Calculated properties

Ca3Mg9Ag2 (space group Immm, no. 71) was studied in r2SCAN, where its calculated E_gap equals 0.00 eV. Y5PAs4 (space group Immm) (+2.4% biaxial strain in the (001) plane) was studied in HSE06, where its calculated E_gap equals 0.00 eV. Within HSE06, Rb6Mn3Cl14 (space group P3, no. 143) is found to have a calculated E_gap of 1.23 eV. LiSrP (space group P63/mmc) was studied in HSE06, where its calculated E_gap equals 2.08 eV. Within r2SCAN, PbGe(PO4)2 (space group C2/c, no. 15) is found to have a calculated E_gap of 4.89 eV. Within r2SCANh, TiPoO4 (space group Pnna, no. 52) is found to have a calculated E_gap of 3.70 eV. Ca6CTeCl6 (space group P4/mmm, no. 123) was studied in optB86b-vdW, where its calculated E_gap equals 0.00 eV. Within HSE06, Np(BH4)4 (space group P42/nmc) is found to have a calculated E_gap of 3.84 eV. Within r2SCAN, Cr2P3 (space group C2/m, no. 12) is found to have a calculated E_gap of 0.00 eV. In the lab, KOs2O6 (Fd-3m) shows a band gap of 0 eV (a metal, no gap). Within HSE06, KOs2O6 (space group P-1) is found to have a calculated E_gap of 0.00 eV. Within HISS, Rh4NiAu (space group P4/mmm, no. 123) is found to have a calculated E_gap of 0.00 eV. Within HSE06, MnRu4Ga3 (space group R-3m, no. 166) (remark: not the ground state) is found to have a calculated E_gap of 0.00 eV. CuAu6Zn (space group P4/mmm, no. 123) was studied in r2SCAN, where its calculated E_gap equals 0.00 eV. FrBiMnCl6 (space group P312, no. 149) was studied in HSE06, where its calculated E_gap equals 4.76 eV. Within LDA, MgScCu (space group Cmcm) (on the lattice of MgScPt) is found to have a calculated E_gap of 0.00 eV. Within HSE06, NaSrLaZn3O6 (space group P212121, no. 19) is found to have a calculated E_gap of 3.67 eV. PtAg2Au4 (space group C2/m, no. 12) was studied in HSE06, where its calculated E_gap equals 0.00 eV. The (010) surface of Pb4SnSSe4 (space group C2/m) (8.5 Å film) was studied in HISS, where its calculated E_gap equals 1.58 eV. BaCa2AlO4F (space group I4/mcm, no. 140) was studied in HSE06, where its calculated E_gap equals 6.42 eV. Within MS2, MgGa2SnN4 (space group Fmm2, no. 42) is found to have a calculated E_gap of 1.34 eV. Within r2SCAN, Hf4NiC2 (space group Cmcm, no. 63) is found to have a calculated E_gap of 0.00 eV. Eu2Bi3 (space group Immm, no. 71) was studied in HSE06, where its calculated E_gap equals 0.00 eV. Within HSE06, C8H24Br2N4 (space group P21/c, no. 14) is found to have a calculated E_gap of 6.22 eV. Within HSE06, CrUOSe2 (space group C2/m, no. 12) is found to have a calculated E_gap of 0.00 eV.